Computed values

With DFT-r2SCAN, we obtain for MgMn2Ni4Al (space group P4/mmm) a density of 6.59 g/cm³, an energy above competing phases of 36 meV/atom, a cohesive energy of 4.13 eV/atom and a states at Fermi level of 0.42 per eV per atom.
With HSEsol, we obtain for ScHS (space group P6_3/mmc) a calculated band gap of 1.71 eV.
With r2SCAN+rVV10, we obtain for BiUO4 (space group R-3m) a largest atomic moment of 0.88 μB and a magnetisation of 0.14 T.
With DFT-PBEsol, we obtain for Pb2SSe (11-20) (space group P3m1) (7.6 Å film) a mean distance to the nearest neighbour of 2.724 Å, a distance between the film's outermost nuclei of 5.092 Å and a shortest distance between two atoms of 2.649 Å.
Calculations on CrB-type VB (space group Cmcm) with DFT-r2SCAN yield a volume of 9.0 Å³ per atom. When it is measured, the volume is 9.16 Å³/atom (295 K, diffraction).
With r2SCAN+U, we obtain for Fe2GaO4 (space group Imma) a spin polarisation of a current along its best direction of 0.0 %, a largest altermagnetic splitting of 0.00 eV, a mean altermagnetic splitting of 0.000 eV and a lead of the best altermagnetic order over the best other of -10.4 meV per magnetic atom.
Calculations on CsCo2(PO4)2 (space group I-4) with DFT-r2SCAN yield a net moment of 0.00 μB per atom.
Calculations on Na2S2O6 (space group P321) with DFT-r2SCAN yield a calculated band gap of 6.03 eV.
With r2SCAN+rVV10, we obtain for RaRu2Sb2 (space group I4/mmm) a volume of 25.3 Å³ per atom.
Calculations on Pd4BiAs3 (space group Imm2) with DFT-PBEsol yield a coherence length without defects of 819 nm, a product of λ and the phonons' mean square energy of 81 meV², a London penetration depth without defects of 63 nm and a logarithmic mean energy of the phonons that couple of 10.4 meV.
With an optimally tuned hybrid with spin-orbit coupling, we obtain for LiBaPO4 (space group P6_3) a calculated band gap of 8.29 eV.
With DFT-r2SCAN, we obtain for TbPd3Au4 (space group R-3m) a density of 15.13 g/cm³, an energy above competing phases of 78 meV/atom and a states at Fermi level of 0.27 per eV per atom.
With DFT-r2SCAN, we obtain for NaBiCu2O4 (space group Imm2) a largest atomic moment of 0.49 μB, a magnetisation of 0.00 T and a lead of parallel spins over the best other order of -66 meV per magnetic atom.
Calculations on Cu2TeBr6 (space group R-3) with r2SCAN+rVV10, averaged at 300 K yield a mean hole mass of 4.08 mₑ.
Calculations on Ba2PbMnO6 (space group Fm-3m) with DFT-PBE yield a density of 7.47 g/cm³, an energy above competing phases of 155 meV/atom, a cohesive energy of 4.83 eV/atom and a states at Fermi level of 0.26 per eV per atom.
Calculations on Rh4ZnB3 (space group Pmmm) with DFT-r2SCAN yield a net moment of 0.00 μB per atom.